Task: estimate the r²SCAN+rVV10 result for Y4OsBr4 in C2/c, no. 15.
Answer: bulk modulus 42 GPa

Task: estimate the r2SCAN meta-GGA result for TiNb2Ir in Ama2, no. 40.
Answer: bulk modulus 218 GPa

Q: What does r2SCAN meta-GGA give for Fe6Zn2CN in C2/m, no. 12?
A: The bulk modulus is 164 GPa.

Q: What does r2SCAN meta-GGA give for Zr3Be3Si2B in Fdd2, no. 43?
A: The bulk modulus is 153 GPa.

Q: What does r2SCAN meta-GGA give for Hf3ZrZn8 in P3m1, no. 156?
A: The bulk modulus is 120 GPa.

Task: estimate the r2SCAN meta-GGA result for Sc4CoNi2 in R-3m, no. 166.
Answer: bulk modulus 89 GPa

Task: estimate the r2SCAN meta-GGA result for LiCa2AuN2 in P42/mnm.
Answer: bulk modulus 81 GPa

Task: estimate the r2SCAN meta-GGA result for NiAl15Sn8O32 in P1.
Answer: bulk modulus 63 GPa

Task: estimate the r2SCAN meta-GGA result for Lu2CoGe2 in C2/m.
Answer: bulk modulus 103 GPa

Task: estimate the GFN1-xTB (tight binding) result for Ga6NP4As in P3m1, no. 156.
Answer: bulk modulus 68 GPa

Task: estimate the r2SCAN meta-GGA result for BiAl2S4 in P4/nnc, no. 126.
Answer: bulk modulus 25 GPa

Task: estimate the DFT (PBEsol) result for Si2SnGe in P-4m2, no. 115 (superlattice, 2/2 stacking).
Answer: bulk modulus 70 GPa

Q: What does r2SCAN meta-GGA give for BaHg2As2 in I4_1/amd, no. 141?
A: The bulk modulus is 28 GPa.

Task: estimate the r2SCAN meta-GGA result for Sr2CaRh in Pnma, no. 62.
Answer: bulk modulus 26 GPa

Task: estimate the r2SCAN meta-GGA result for Fe9Rh7 in Pm-3m, no. 221.
Answer: bulk modulus 210 GPa

Q: What does MACE-MPA-0 (machine-learned potential) give for Pd3AgSn2Sb6 in R-3, no. 148?
A: The bulk modulus is 66 GPa.

Q: What does PET-OMAD-S (machine-learned potential) give for CdBe4S2Se3 in Imm2, no. 44?
A: The bulk modulus is 76 GPa.

Q: What does r2SCAN meta-GGA give for hexagonal Na3P in P63/mmc?
A: The bulk modulus is 27 GPa.
Measurements on Na3P (P63/mmc) find a bulk modulus of 26.5 GPa (hexagonal Na3As-type, powder, 300 K, XRD pressure-volume data).

Task: estimate the r2SCAN meta-GGA result for Rh2Al in Cmcm, no. 63.
Answer: bulk modulus 226 GPa

Task: estimate the r2SCAN meta-GGA result for MgTa5Ir6 in Immm, no. 71.
Answer: bulk modulus 273 GPa

Task: estimate the r²SCAN+U result for K4Fe3AlO8 in Cc, no. 9.
Answer: bulk modulus 59 GPa

Q: What does r2SCAN meta-GGA give for Ba2AuSi2 in C2/m, no. 12?
A: The bulk modulus is 43 GPa.

Task: estimate the r2SCAN meta-GGA result for PdSiSe in Pca21.
Answer: bulk modulus 115 GPa

Task: estimate the r2SCAN meta-GGA result for Sc2ZrNiAg2Al3 in Amm2, no. 38.
Answer: bulk modulus 109 GPa

Task: estimate the r²SCAN+U result for Mn3(PO4)2 in P21/c.
Answer: bulk modulus 70 GPa

Q: What does r2SCAN meta-GGA give for Ba2CdBi2 in Cmc2_1, no. 36?
A: The bulk modulus is 28 GPa.

Task: estimate the r²SCAN+rVV10 result for Cs3Lu2Cl9 in R-3c, no. 167.
Answer: bulk modulus 18 GPa

Task: estimate the r²SCAN+rVV10 result for Ca2PbS3 in P-3m1, no. 164.
Answer: bulk modulus 62 GPa

Q: What does DFT (PBEsol) give for CaZnIn in I4/mmm?
A: The bulk modulus is 42 GPa.

Task: estimate the PET-OMAD-S (machine-learned potential) result for La2SrSnO6 in R-3, no. 148.
Answer: bulk modulus 67 GPa

Task: estimate the r2SCAN meta-GGA result for Sc2RuIr in Fm-3m, no. 225.
Answer: bulk modulus 168 GPa

Task: estimate the r²SCAN+rVV10 result for KCu2NbS4 in Ama2, no. 40.
Answer: bulk modulus 29 GPa